With r2SCAN+rVV10, we obtain for CoV2S6 (C2/m, #12) a mean atomic volume of 17.1 Å3/atom. Calculations on FrBaSbS4 (P2_1/m, #11) with r2SCAN+rVV10 yield a mean atomic volume of 33.4 Å3/atom. Calculations on Mn2Se3 (P-3m1, #164) with r2SCAN+rVV10 yield a mean atomic volume of 21.0 Å3/atom. Calculations on Ca2Fe6O11 (R-3m, #166) with hybrid DFT (HSE06) yield a mean atomic volume of 14.8 Å3/atom. Calculations on Zn4Hg4SeSTe6 (Cm, #8) with DFT-PBEsol yield a mean atomic volume of 29.3 Å3/atom. With r2SCAN+U, we obtain for RbNa2PuF6 (R3, #146) a mean atomic volume of 16.6 Å3/atom. With DFT-PBEsol, we obtain for yttrium nickel borocarbide (I4/mmm, #139) a mean atomic volume of 10.6 Å3/atom. Calculations on VCrGaC (P3m1) (P3m1 order with 33% unlike pairs) with DFT (r2SCAN) yield a mean atomic volume of 11.4 Å3/atom. With DFT-PBEsol, we obtain for Ba2YFe3O8 (P4/mmm, #123) (-1.5% biaxial strain in the (100) plane) (remark: doubtful) a mean atomic volume of 11.8 Å3/atom. With TM, we obtain for NbCu7 (Fm-3m) a mean atomic volume of 12.4 Å3/atom. With DFT (r2SCAN), we obtain for Y3GaTe6 (Cmc2_1, #36) a mean atomic volume of 32.7 Å3/atom. With DFT (r2SCAN), we obtain for Ni14PdPt (Amm2) a mean atomic volume of 11.3 Å3/atom. Calculations on Ag2CO3 (P21/m) with hybrid DFT (HSE06) yield a mean atomic volume of 13.6 Å3/atom. Experimentally, Ag2CO3 (P21/m) has a volume of 12.57 Å³/atom (diffraction). With DFT-PBEsol, we obtain for HfZrMo4O16 (C2/m) a mean atomic volume of 16.3 Å3/atom. Calculations on Co3Si5 (P-6m2, #187) with DFT (r2SCAN) yield a mean atomic volume of 12.8 Å3/atom. With PET-MAD-S 1.6 (machine-learned potential), we obtain for Y6Ag4AlGa (C2/m, #12) a mean atomic volume of 23.7 Å3/atom. With hybrid DFT (HSE06), we obtain for Li2MgF4 (Cmmm, #65) a mean atomic volume of 10.3 Å3/atom. With PBE+D3, we obtain for Sr3Cr2O8 (R-3m) a mean atomic volume of 13.9 Å3/atom. Experiment gives Sr3Cr2O8 (R-3m) a volume of 13.89 Å³/atom (diffraction). With DFT (r2SCAN), we obtain for Mo3Al8 (C2/m) a mean atomic volume of 14.9 Å3/atom. Calculations on Y2Pd2In (P4/mbm, #127) with DFT (r2SCAN) yield a mean atomic volume of 22.0 Å3/atom. With DFT-PBEsol, we obtain for RhAl2Cu2 (P4/m, #83) (-0.5% biaxial strain in the (001) plane) a mean atomic volume of 12.9 Å3/atom. Calculations on MgAu2S2 (Pna2_1, #33) with r2SCAN+rVV10 yield a mean atomic volume of 22.6 Å3/atom. With DFT-PBEsol, we obtain for Co2InS2 (I4/mmm, #139) a mean atomic volume of 16.5 Å3/atom. Calculations on PuPt2Si2 (P4/nmm, #129) (+1.5% biaxial strain in the (001) plane) with PET-OMat-S (machine-learned potential) (remark: not the ground state) yield a mean atomic volume of 17.8 Å3/atom. With DFT (r2SCAN), we obtain for NbPtCu (P-6m2, #187) a mean atomic volume of 14.8 Å3/atom. With rSCAN, we obtain for AlB2-type titanium diboride a mean atomic volume of 8.5 Å3/atom. In the lab, it shows a volume of 8.59 Å³/atom (diffraction). With hybrid DFT (HSE06), we obtain for Ti2NiF9 (P-3m1, #164) (remark: doubtful) a mean atomic volume of 14.6 Å3/atom. Calculations on In2PaBr6 (P2_1/c, #14) with r2SCAN+rVV10 yield a mean atomic volume of 34.6 Å3/atom. With DFT (r2SCAN), we obtain for Mn3IrGe (P213) a mean atomic volume of 14.6 Å3/atom. With r2SCAN+U+rVV10, we obtain for Rb3Tl3CrBr8 (C2/m, #12) a mean atomic volume of 38.8 Å3/atom. Calculations on Ag2CdGeS3Te (Pc, #7) with hybrid DFT (HSE06) yield a mean atomic volume of 25.4 Å3/atom. With DFT-PBEsol, we obtain for Ca2Y4SO7 (R3m, #160) a mean atomic volume of 16.4 Å3/atom.